{"formula": "Mo₂Ta", "sg": "I4/mmm", "xc": "r²SCAN", "lowest optical phonon at the zone centre (negative if imaginary) [cm⁻¹]": 167.1}
{"formula": "ordered Ga₀.₇₅Al₀.₂₅P₀.₇₅Sb₀.₂₅", "sg": "Pmm2", "xc": "PET-MAD-S 1.6 (machine-learned potential)", "lowest optical phonon at the zone centre (negative if imaginary) [cm⁻¹]": 65.63}
{"formula": "BeS₂SeZn₂", "sg": "P3m1", "case": "+1.5% biaxial strain parallel to (0001)", "xc": "GGA-PBEsol", "lowest optical phonon at the zone centre (negative if imaginary) [cm⁻¹]": 57.22, "mean lattice thermal conductivity at 300 K [W/(m K)]": 9.213, "lattice thermal conductivity across the c axis at 300 K [W/(m K)]": 9.896, "lattice thermal conductivity along the c axis at 300 K [W/(m K)]": 7.846, "mean lattice thermal conductivity at 300 K with a single isotope of each element [W/(m K)]": 9.557}
{"formula": "rock-salt TaC", "sg": "Fm-3m", "case": "+0.5% biaxial strain in the (001) plane", "xc": "GGA-PBEsol", "lowest optical phonon at the zone centre (negative if imaginary) [cm⁻¹]": 546.4, "resistivity from phonons at 300 K (in the basal plane) [μΩ cm]": 16.31, "resistivity from phonons at 300 K (along c) [μΩ cm]": 14.92, "electron-phonon coupling constant λ": 0.786, "electrons' mean free path at 300 K [nm]": 4.529, "lab value": "unstrained TaC (fcc, Fm-3m): resistivity 30 μΩ cm (293 K); unstrained TaC (rock salt, Fm-3m): electron–phonon coupling constant 0.65 (powder, by McMillan's formula, specific heat and Tc with McMillan formula)"}
{"formula": "ZnBr2", "sg": "R-3m", "xc": "PBE+D3(BJ)", "lowest optical phonon at the zone centre (negative if imaginary) [cm⁻¹]": 72.47}
{"formula": "ordered Sn₀.₅Ge₀.₅S₀.₅Se₀.₅", "sg": "R3m", "xc": "r²SCAN", "remark": "doubtful: it relaxed to a cell whose proportions differ from the given one's by over 8%", "lowest optical phonon at the zone centre (negative if imaginary) [cm⁻¹]": 57.64}
{"formula": "IrSe2", "sg": "P42/mnm", "xc": "GGA-PBEsol", "lowest optical phonon at the zone centre (negative if imaginary) [cm⁻¹]": -98.38}
{"formula": "Co₆TaW", "sg": "P6̄m2", "xc": "GGA-PBEsol", "lowest optical phonon at the zone centre (negative if imaginary) [cm⁻¹]": 109.2, "resistivity from phonons at 300 K (in the basal plane) [μΩ cm]": 17.85, "resistivity from phonons at 300 K (along c) [μΩ cm]": 10.99, "electron-phonon coupling constant λ": 0.212, "electrons' mean free path at 300 K [nm]": 8.422}